Computed values

Calculations on conduction-band electrons in elpasolite Cs₂NaSmCl₆ with r²SCAN + SOC yield a maximum power factor per unit relaxation time (PF/τ) at 300 K of 12 ×10¹⁰ W/(m K² s), a maximum power factor per unit relaxation time (PF/τ) at 600 K of 24 ×10¹⁰ W/(m K² s) and a maximum power factor per unit relaxation time (PF/τ) at 900 K of 28 ×10¹⁰ W/(m K² s).

With r²SCAN+rVV10, we obtain for the tin niobium telluride SnNb₂Te₄ in P2₁/c a DOS at the Fermi level of 0.028 per eV per atom.

Calculations on Na₃Pm₂(BO₃)₃ in Amm2 with r²SCAN yield an effective mass of electrons of 0.56 mₑ.

With HSE, we obtain for the (11-20) surface of BaThSb2 in R-3m (9.2 Å film) a computed bandgap energy of 0.88 eV.

With r²SCAN+rVV10 shifted to the HSE06 gap, we obtain for BeHBr in Cmc2₁ a refractive index for 589 nm light polarised parallel to the a-axis of 1.92, an index of refraction for b-polarized light (589 nm) of 1.82 and a refractive index at 589 nm for light polarized along c of 1.77.

Calculations on the gallium palladium telluride GaPd₆Te in P4/mmm with r²SCAN-L yield a cell volume per atom of 16.0 A^3/atom.

With r²SCAN, we obtain for CaY₃O₂N₂ in P3m1 a net spin moment of 0.00 μB/atom.

With rVV10, we obtain for WNb₂S₂Se₄ in P3m1 a D(E) averaged from about 0.2 eV below to about 0.2 eV above E_F of 0.567 states/eV per atom, a G_Hill of 28.80 GPa, a Hill-averaged Young's modulus of 71.49 GPa, an elastic tensor component C11 of 136.3 GPa, an elastic tensor component C12 of 23.82 GPa and an elastic tensor component C13 of 20.47 GPa.

Calculations on a neutral Fe vacancy in Fe8N in I4/mmm (site 8h at 0.24 0.24 0, Fe-rich) with r²SCAN yield a defect formation enthalpy ΔH_f of 2.00 eV.

Calculations on intermetallic La₂PdCu in Amm2 with r²SCAN yield a wavelength of the reflectance dip of 460 nm and a reflectance at the dip of 38 %.

Calculations on K3SbSeS3 in R3c with r²SCAN+rVV10 yield an electric field gradient V_zz at K of -2.19 ×10²¹ V/m², a potassium electric field gradient (EFG) asymmetry parameter of 0.37, a magnitude of the K quadrupole coupling constant of 3.19 MHz, a highest K NQR frequency of 1.63 MHz, an electric field gradient V_zz at Sb of -0.63 ×10²¹ V/m² and an antimony electric field gradient (EFG) asymmetry parameter of 0.00.

Calculations on LiPbPaS4 in Imma with HSE yield a computed bandgap energy of 2.11 eV.

Calculations on the niobium vanadium molybdenum silicide NbV₃Mo₂Si₂ in Pmm2 (uniaxial strain ∥ [010]: +1.5%, transverse dimensions constant) with MACE-MPA-0 (machine-learned potential) yield a strain-induced change in total energy of 3.865 meV atom⁻¹ and a σ_uniaxial (tensile > 0) of 5.614 GPa.

Calculations on conduction-band electrons in BaSrMgSi₂O₇ in P2₁ with HSE06 + SOC yield a maximum power factor per unit relaxation time (PF/τ) at 300 K of 2.8 ×10¹⁰ W/(m K² s), a maximum power factor per unit relaxation time (PF/τ) at 600 K of 7.7 ×10¹⁰ W/(m K² s) and a maximum power factor per unit relaxation time (PF/τ) at 900 K of 14 ×10¹⁰ W/(m K² s).

Calculations on the lithium tantalum oxide Li₂TaO₃ in Immm with r²SCAN yield an unscreened free-carrier plasma energy ħω_p of 4.02 eV, a minimum unscreened plasma energy over polarizations of 0.85 eV, a first (lowest) plasmon energy of 2.90 eV, an above-plasmon transparency window width of 2.29 eV and an opaque-surface solar absorptance α_sol of 54 %.

With r²SCAN, we obtain for intermetallic ScZrNi₂Sn₂ in R3m a B_0 of 116 GPa.

Calculations on GaNbO₄ (gallium niobate) in F-43m (uniaxial strain ε = +1.5% along [110]) with PET-OMat-S (machine-learned potential) yield a cell volume per atom of 26.0 A^3/atom. When unstrained GaNbO4 (C2) is measured, the volume is 12.59 Å³/atom (diffraction).

With r²SCAN, we obtain for Ag3In3Al in R-3 a D_calc of 7.58 g/cm3, a signed distance to the hull of all other phases (positive above) of 87 meV atom⁻¹, an atomisation energy per atom of 2.74 eV/atom and an electronic DOS g(E_F) of 0.28 per eV per atom.

Calculations on CH₃SiNO in Pnma with HSE06+BSE yield an electron–hole binding energy of the lowest direct excitonic state of 2.952 eV, a lowest dipole-allowed exciton energy of 6.153 eV and an index of refraction n at a wavelength of 589 nm accounting for electron-hole attraction of 1.672.

Calculations on As₄Se₂S₃(11-1) surface in C2/c (top layer Se, then As, from the bulk band edges) with HSE yield an E_vac − E_CBM of 4.22 eV.

With r²SCAN, we obtain for the calcium tin oxide CaSn₂O₅ in Cmcm (absolute temperature 300 K) a phonon frequency at which cumulative κ_lat reaches 50% of the total of 70 cm-1 and a phonon frequency at which cumulative κ_lat reaches 90% of the total of 298 cm-1.

Calculations on intermetallic CrCoRu in P2₁/m with r²SCAN + SOC yield a Cr orbital magnetic moment (spin quantization axis along b) of -0.013 μ_B and a Co orbital magnetic moment (spin quantization axis along b) of 0.077 μ_B.

With rMS-RPBEl, we obtain for the manganese aluminum silicide Mn₂AlSi₂ in P-3m1 (remark: not the ground state) a D(E) averaged from about 0.2 eV below to about 0.2 eV above E_F of 0.441 states/eV per atom, a spin polarization ratio near the Fermi energy of -50.58 % and a maximum local spin moment of 2.197 μ_B.

Calculations on Ag₂CdSiTe₃Se in Cm with HSE06 + SOC yield a Seebeck coefficient along the most conductive principal axis at 600 K without doping of -264 μV K⁻¹, a Seebeck coefficient along the most conductive principal axis at 900 K without doping of -199 μV K⁻¹, an intrinsic S at T = 600 K along the principal axis with the second-largest σ of -734 μV K⁻¹, an intrinsic S at T = 900 K along the principal axis with the second-largest σ of -498 μV K⁻¹, an intrinsic S at T = 600 K along the principal axis with the smallest σ of -615 μV K⁻¹ and an intrinsic S at T = 900 K along the principal axis with the smallest σ of -427 μV K⁻¹.

With r²SCAN shifted to the HSE06 gap + SOC, we obtain for Bi₆O₇Cl₃F in Pnma an optical absorption edge at 1 μm⁻¹ (direct transitions only) of 3.68 eV, a computed E_onset − E_g of 0.26 eV, an optical absorption edge at 10 μm⁻¹ (direct transitions only) of 4.14 eV, a direct optical absorption coefficient α at λ = 589 nm of 0.00 per μm and a η_max of an ideal 0.5 μm thick solar cell (direct transitions only) of 0.7 %.

Calculations on the cerium yttrium nitride Ce₃YN₄ in Cmmm with r²SCAN yield a mean ε2 over 800–2500 nm (interband only, no Drude term) of 8.7.

Calculations on holes in strontium scandium oxide Sr₃Sc₄O₉ in R3 with HSE06 + SOC (remark: The holes are so heavy that they may hop rather than move in bands, which the calculation assumes) yield a maximum power factor per unit relaxation time (PF/τ) at 300 K of 16 ×10¹⁰ W/(m K² s), a maximum power factor per unit relaxation time (PF/τ) at 600 K of 20 ×10¹⁰ W/(m K² s) and a maximum power factor per unit relaxation time (PF/τ) at 900 K of 22 ×10¹⁰ W/(m K² s).

With HSE, we obtain for F on O's site in InGaZnO4 in P2/m (an ordered alloy) a net spin moment at charge +1 of 0 μ_B.

Calculations on Zr₃PO in R-3 (ordered R-3 structure with 62% unlike-atom pairs) with r²SCAN yield a D(E) averaged from about 0.4 eV below to about 0.4 eV above E_F of 0.510 states/eV per atom and a relative energy taking the R-3 atomic ordering with 25% unlike-species pairs as zero of 44.34 meV atom⁻¹.

With r²SCAN, we obtain for YBO3 in Cmcm a heat of formation of -3.38 eV/atom.

Calculations on Ag3SnP7 in P21/m with r²SCAN yield an avg. on-site spring constant k of Ag of 70 N/m, an avg. on-site spring constant k of Sn of 131 N/m and an avg. on-site spring constant k of P of 200 N/m.

With r²SCAN, we obtain for intermetallic Sc₄Au₅Zn in P4/mmm a heat of formation of -0.75 eV/atom.